DFT results

compound, space group, case, experimental value, functional, remark, result
CsIn2TiBr6, Cm, -, -, r2SCAN+U+rVV10 shifted to the HSE06 gap, -, calculated absorption edge offset above Eg 0.12 eV; energy at which direct absorption first reaches 10 per micrometre 2.09 eV; absorption coefficient at 589 nm from direct transitions 10 per μm; limiting efficiency of a 0.5-micrometre-thick solar cell based on the direct absorption spectrum 29.2 %
tetragonal strontium molybdate(VI), -, -, "bulk modulus 71 GPa (scheelite, powder, 300 K, high-pressure x-ray diffraction)", r²SCAN, -, bulk modulus K 73 GPa
Y2ZrN3, I4/mmm, -, -, r²SCAN, -, "bare plasma frequency ωpl 5.20 eV; rms band velocity at the Fermi level 8.78 ×10⁵ m/s; ρ0 × λ 16.2 ×10⁻¹⁶ Ω m²; smallest intraband plasma frequency 4.99 eV; ωp,max 5.30 eV; product of bulk resistivity and mean free path (ρ0λ) along the optimal axis 15.4 ×10⁻¹⁶ Ω m²"
antiperovskite Li3TeH, -, -, -, LDA, -, calculated energy gap 2.85 eV
Sr3LaSi8, P-4m2, -, -, r²SCAN, -, Vzz at the La nucleus -2.17 ×10²¹ V/m²; electric field gradient asymmetry η at the lanthanum nucleus 0.00; unsigned quadrupole coupling constant (QCC) of La 10.8 MHz; highest La NQR frequency 2.32 MHz
AlSiO3(OH), P2_1/c, -, -, r²SCAN, -, square root of the per-axis mean-square displacement (MSD) of Al at 0 K 0.041 angstrom; square root of the per-axis mean-square displacement (MSD) of H at 0 K 0.115 angstrom; square root of the per-axis mean-square displacement (MSD) of Si at 0 K 0.039 angstrom; square root of the per-axis mean-square displacement (MSD) of O at 0 K 0.048 angstrom
(1 0 0) C15 HfW2 surface, -, -, -, r²SCAN, -, surface energy γ 3.48 J/m²
RbSmO2, R-3m, C substitutional on O, -, r2SCAN with HSE06 band edges, further charges may be stable, emission FWHM at 300 K for electron capture in charge state +1 0.55 eV